{"formula": "YScAl2N4", "sg": "P4mm", "xc": "r2SCAN", "E_f [eV/atom]": -1.57}
{"formula": "LiTi2Si2", "sg": "Immm", "xc": "PBE", "mass density [g/cc]": 3.57, "signed distance to the hull of all other phases (positive above) [meV per atom]": 106, "cohesive energy [eV/atom]": 4.80, "DOS at the Fermi level [per eV per atom]": 0.54}
{"formula": "PmPtBi", "sg": "F-43m", "xc": "r2SCAN", "volume per atom [Å³ per atom]": 26.2}
{"formula": "anti-K2NiF4-type Ba4Bi2O", "xc": "derived from G₀W₀@HSE06", "ΔEg (G₀W₀ − HSE06) [eV]": 0.43}
{"formula": "Si3H3(NH2)NCl5", "sg": "P1", "xc": "r2SCAN+D4", "volume per atom [Å³ per atom]": 19.8}
{"formula": "fluorite calcium difluoride", "xc": "PBEsol", "volume per atom [Å³ per atom]": 13.3, "measured": "volume 13.50 Å³/atom (100 K, diffraction)"}
{"formula": "eta-trimanganese dinitride", "xc": "r2SCAN", "maximum magnetic moment on an individual atom [μ_B]": 3.39, "Js [T]": 0.00, "abs(P(EF)) [%]": 0.0, "magnetic energy difference ΔE = E_other − EFM (lowest-energy other order) [meV per magnetic atom]": -263, "measured": "ordered moment 3.4 μB (for Mn, 11 K, neutron powder diffraction)"}
{"formula": "BaSrBe2Si2", "sg": "P-3m1", "xc": "r2SCAN", "volume per atom [Å³ per atom]": 23.0}
{"formula": "CsPbBiF6", "sg": "P21/m", "xc": "r2SCAN", "mass density [g/cc]": 6.42, "cohesive energy [eV/atom]": 3.91}
{"formula": "clinopyroxene NaFeGe2O6", "xc": "r2SCAN+U", "mass density [g/cc]": 4.52, "signed distance to the hull of all other phases (positive above) [meV per atom]": -25}
{"formula": "NiCoAl2", "sg": "P4/mmm", "xc": "SevenNet-0 (machine-learned potential)", "lowest zone-centre optic mode frequency (negative when imaginary) [cm⁻¹]": 145.9}
{"formula": "3C-gallium monophosphide", "case": "2 GPa", "xc": "PBEsol", "electron effective mass m* [m₀]": 0.31, "measured": "GaP (F-43m): electron mass 0.25 m_e (n-type, cyclotron mass, B along [100], pulsed-field cyclotron resonance)"}